1. Pb2CaB2Se6 (C2/m): hybrid DFT (HSE06) calculated E$_{g}$ 1.48 eV
2. Cu$_{2}$Ag$_{3}$F$_{9}$ (R-3c): hybrid DFT (HSE06) calculated E$_{g}$ 1.97 eV
3. InGa3As2Bi2 (Amm2), on the lattice of InGa3As2Sb2: r2SCAN+D4 calculated E$_{g}$ 0.00 eV
4. BiAgLa$_{2}$S$_{5}$ (Pnma): DFT (r2SCAN) calculated E$_{g}$ 1.54 eV
5. ordered Ba$_{0.75}$Sr$_{0.25}$GaSi (P-6m2), -1.5% strain applied along the [0001] axis: HISS calculated E$_{g}$ 0.00 eV
6. CuLaO$_{3}$ (R-3c): DFT (r2SCAN) calculated E$_{g}$ 0.45 eV
7. zinc-blende indium(III) antimonide (F-43m): AM05 calculated E$_{g}$ 0.00 eV; vs expt.: band gap = 0.17 eV (ZnS type, 298 K)
8. InCuSeS (I2$_{1}$2$_{1}$2$_{1}$), 1/1 superlattice: N12 calculated E$_{g}$ 0.19 eV; vs expt.: InCuSeS (alloy, I-42d): band gap = 1.2 eV
9. magnesium orthovanadate (Cmce), (100)-plane biaxial strain: +1%: DFT (r2SCAN) calculated E$_{g}$ 3.70 eV; vs expt.: unstrained Mg3V2O8 (Cmce): optical gap = 3.85 eV (fundamental absorption boundary, optical absorption)
10. Au4CuIn4 (I-42m): HSEsol calculated E$_{g}$ 0.00 eV
11. CoNb$_{6}$Ta$_{2}$ (Immm): hybrid DFT (HSE06) calculated E$_{g}$ 0.00 eV
12. (010)-oriented PdPtLa$_{2}$Mg$_{4}$ surface (Amm2), t$_{film}$ = 10.7 Å: WC calculated E$_{g}$ 0.00 eV